Calculated properties

| crystal | space group | case | method | remark | result | experiment |
|---|---|---|---|---|---|---|
| C4H32N2O20P4Zn | P-1 | - | r2SCAN+rVV10 | - | volume 8 Å³/atom | volume = 8.72 Å³/atom (173 K, diffraction) |
| Sr2GdMoO6 | P2_1/c | - | r2SCAN+U | - | electrons per atom (filled shells, Gd 5d) 1.3; band centre from the valence band top (filled shells, Gd 5d) -3.89 eV; electrons per atom (filled shells, Gd 4f) 7.1; band centre from the valence band top (filled shells, Gd 4f) -3.33 eV; electrons per atom (filled shells, Mo 4d) 3.5; band centre from the valence band top (filled shells, Mo 4d) -4.82 eV | - |
| Ag2Al2TeS3 | C2 | Si on Al's site, in the growth that favours it most | r2SCAN with HSE06 band edges | further charges may be stable | formation energy with Fermi level in mid gap 0.54 eV | - |
| WZrSiGe | Pmm2 | - | v2-sregTM | - | density of states within about 0.2 eV of the Fermi level 0.418 states/eV per atom | - |
| SmRh(110)/TmMg(100) interface | - | - | r2SCAN+rVV10 | - | work of separation 2.70 J/m²; shortest distance across 2.65 Å; contact potential 0.389 eV | - |
| ZnFeInO4 | C2/m | - | r2SCAN+U | - | computed band gap 2.1 eV | - |
| FeCu5 | C2/m | - | r2SCAN meta-GGA | - | elastic constant (C11) 218 GPa; elastic constant (C12) 128 GPa; elastic constant (C13) 134 GPa; elastic constant (C22) 280 GPa; elastic constant (C23) 76.6 GPa; elastic constant (C33) 265 GPa | - |
| Ni12IrZn3 | P4/mmm | - | r2SCAN meta-GGA | - | log moment slope with log volume 1.16; hydrostatic bulk modulus 204 GPa | - |
| cadmium selenate | Pmn2_1 | - | r2SCAN meta-GGA | - | mean on site force constant (Cd) 121 N/m; mean on site force constant (Se) 926 N/m; mean on site force constant (O) 261 N/m | - |
| LiSi2BO6 | P2_1 | - | r2SCAN shifted to the HSE06 gap | - | refractive index at long wavelengths 1.54; electronic permittivity 2.37; refractive index at 589 nm 1.55; birefringence at long wavelengths 0.005; birefringence at 589 nm 0.005; Abbe number 92 | - |
| tetragonal Mo2B | I4/mcm | - | r2SCAN meta-GGA | - | resistivity times mean free path along worst axis 8.73 ×10⁻¹⁶ Ω m² | - |
| C11H18O4 | P21 | - | r2SCAN+rVV10 | - | gap slope with pressure -119 meV/GPa; computed gap slope with log volume 1.16 eV; computed least direct gap slope with log volume 0.72 eV; hydrostatic bulk modulus 9.7 GPa | - |
| ordered In0.5Ga0.5As(100) surface | P-4m2 | 18.7 Å film | HISS | doubtful: it includes the strain energy of another functional's geometry | surface energy 0.7 J/m2 | - |
| Zr2TaSiC4 | P3m1 | -1.5% biaxial strain in the (11-20) plane | MACE-MPA-0 (machine-learned potential) | without LO-TO splitting | highest zone-center phonon 647 cm-1 | - |
| Cs2RbZrCl6 | R-3m | - | r2SCAN+rVV10 | - | energy above hull 65 meV/atom; cohesive energy 3.87 eV/atom; density 3.15 g/cm³ | - |
| Ti3TaIn2 | P4/mmm | - | GGA-PBEsol | - | lowest optical phonon at the zone centre (negative if imaginary) 95.32 cm⁻¹ | - |